rhombohedral ScVMn4 (space group R3m) by r²SCAN → site-resolved magnetic moment (Sc) -0.22 Bohr magnetons, site-resolved magnetic moment (V) -2.50 Bohr magnetons
rhombohedral Li2Ba2PtO6 (space group R-3m) by r²SCAN → site-resolved magnetic moment (Pt) 0.61 Bohr magnetons, site-resolved magnetic moment (O) 0.17 Bohr magnetons
C40 VGe2 (space group P6422) by r²SCAN → site-resolved magnetic moment (V) 0.43 Bohr magnetons
rhombohedral NpIBrF (space group R3m) by r²SCAN+rVV10 → site-resolved magnetic moment (Np) 3.51 Bohr magnetons
tetragonal Mg30CoTiO32 (space group P4/mmm) by r²SCAN+U → site-resolved magnetic moment (Co) 1.84 Bohr magnetons, site-resolved magnetic moment (Ti) 0.69 Bohr magnetons
triclinic Fe4CoNi7 (space group P-1) by r²SCAN → site-resolved magnetic moment (Co) 2.00 Bohr magnetons
triclinic C24H22CoN8O4S2 (space group P-1) by r²SCAN+rVV10 → site-resolved magnetic moment (Co) 2.59 Bohr magnetons
cubic MgAlF6 (space group Fm-3m) by r²SCAN → site-resolved magnetic moment (F) 0.16 Bohr magnetons
tetragonal Hf3CrNi12 (space group P4/mmm) by r²SCAN → site-resolved magnetic moment (Cr) 2.68 Bohr magnetons
Ca2YbSbO6 (space group Pc) by r²SCAN → site-resolved magnetic moment (Yb) 0.93 Bohr magnetons
orthorhombic UNb2O7 (space group Cmcm) by r²SCAN+U → site-resolved magnetic moment (U) 1.66 Bohr magnetons
monoclinic CoPt (space group C2/m) by r²SCAN → site-resolved magnetic moment (Co) 2.16 Bohr magnetons, site-resolved magnetic moment (Pt) 0.42 Bohr magnetons; vs observed: CoPt (CuAuI type, P4/mmm): ordered moment = 0.25 μB (for Pt, atomically ordered); CoPt (P4/mmm): ordered moment = 1.7 μB (powder, for Co, neutron diffraction)
cubic AgCuCr4Se8 (space group F-43m) by r²SCAN → site-resolved magnetic moment (Ag) -0.08 Bohr magnetons, site-resolved magnetic moment (Cu) -0.16 Bohr magnetons, site-resolved magnetic moment (Cr) 2.88 Bohr magnetons
orthorhombic LaYAlSi (space group Amm2) by r²SCAN → site-resolved magnetic moment (La) 0.09 Bohr magnetons, site-resolved magnetic moment (Y) 0.10 Bohr magnetons
hexagonal Sc4CuAuC2 (space group P-6m2) by r²SCAN → site-resolved magnetic moment (Cu) 0.04 Bohr magnetons
tetragonal Ti2NiGa (space group P4/mmm) by r²SCAN → site-resolved magnetic moment (Ni) 0.23 Bohr magnetons
monoclinic Ag4CuPd3O8 (space group C2/m) by r²SCAN → site-resolved magnetic moment (Cu) -0.03 Bohr magnetons
triclinic C13H11CuN3O6 (space group P-1) by r²SCAN+rVV10 → site-resolved magnetic moment (Cu) 0.65 Bohr magnetons
monoclinic Cs2Ac2NpS6 (space group C2/m) by r²SCAN+rVV10 → site-resolved magnetic moment (Np) 2.95 Bohr magnetons
Sr2NiPt4Sb3 (space group P-4m2) by r²SCAN → site-resolved magnetic moment (Ni) 0.93 Bohr magnetons
rhombohedral Pu2ClF4 (space group R-3m) by r²SCAN → site-resolved magnetic moment (Pu) 4.83 Bohr magnetons
rhombohedral CoIr4 (space group R-3m) by r²SCAN → site-resolved magnetic moment (Co) 1.99 Bohr magnetons
hexagonal Sc3AlO (space group P63/mmc) by r²SCAN → site-resolved magnetic moment (Sc) 0.17 Bohr magnetons, site-resolved magnetic moment (Al) -0.04 Bohr magnetons
orthorhombic Sc2TiCo3 (space group Cmmm) by r²SCAN → site-resolved magnetic moment (Sc) -0.30 Bohr magnetons, site-resolved magnetic moment (Ti) -0.55 Bohr magnetons
hexagonal La6IrIn2 (space group P-62m) by r²SCAN → site-resolved magnetic moment (In) -0.06 Bohr magnetons
tetragonal NpOSe (space group P4/nmm) by r²SCAN → site-resolved magnetic moment (Np) 2.74 Bohr magnetons, site-resolved magnetic moment (O) -0.05 Bohr magnetons, site-resolved magnetic moment (Se) -0.13 Bohr magnetons
tetragonal LaScGe (space group I4/mmm) by r²SCAN → site-resolved magnetic moment (La) 0.26 Bohr magnetons, site-resolved magnetic moment (Sc) 0.23 Bohr magnetons, site-resolved magnetic moment (Ge) -0.05 Bohr magnetons
rhombohedral Co3PdSb12 (space group R-3) by r²SCAN → site-resolved magnetic moment (Co) 0.31 Bohr magnetons, site-resolved magnetic moment (Pd) 0.05 Bohr magnetons
orthorhombic CuMnSnS4 (space group Imma) by r²SCAN → site-resolved magnetic moment (Cu) -0.08 Bohr magnetons, site-resolved magnetic moment (Mn) 3.89 Bohr magnetons
cubic Sr2PtScO6 (space group Fm-3m) by r²SCAN → site-resolved magnetic moment (Pt) 0.32 Bohr magnetons, site-resolved magnetic moment (O) 0.09 Bohr magnetons
hexagonal TiNb3Se6 (space group P6322) by r²SCAN → site-resolved magnetic moment (Ti) 0.85 Bohr magnetons
Rb3Sr2UO6 (space group C2/m) by r²SCAN+U → site-resolved magnetic moment (U) 0.91 Bohr magnetons